{"formula": "Cl8S2Se4Ti5", "sg": "P3, no. 143", "xc": "r²SCAN+rVV10", "theoretical density [g/cm^3]": 3.00, "formation energy ΔEcp relative to the most competing phases [meV per atom]": 28, "energy of cohesion [eV atom⁻¹]": 4.36}
{"formula": "aluminum-doped 4H-SiC with a doping concentration of 10^19.9 cm⁻³, grown at 1800 °C and anion share 0.7", "xc": "r²SCAN", "log₁₀(p/cm⁻³)": 19.25, "log10 of the compensating charge density in e/cm³": 15.14, "chemical potential excess over saturation [eV]": -0.301}
{"formula": "AcBiO6Ra2", "sg": "Fm-3m, no. 225", "xc": "r²SCAN+rVV10", "theoretical density [g/cm^3]": 8.97, "formation energy ΔEcp relative to the most competing phases [meV per atom]": 16, "energy of cohesion [eV atom⁻¹]": 5.25}
{"formula": "CdZnSe2", "sg": "P-4m2", "experiment": "CdZnSe2 (alloy, F-43m): band gap 2.1 eV (experimental value quoted from Adachi's 2009 compilation)", "xc": "HSE06", "calculated min. direct gap [eV]": 1.544}